1. ScHf(CN$_{2}$)$_{2}$N (C2/m, #12): r2SCAN+rVV10 formation enthalpy -1.06 eV atom⁻¹
2. TeO2 (Fm-3m): r2SCAN formation enthalpy -0.62 eV atom⁻¹ [observed: TeO2 (P43212): formation enthalpy = -322.7 kJ/mol, or -1.115 eV/atom (298.15 K)]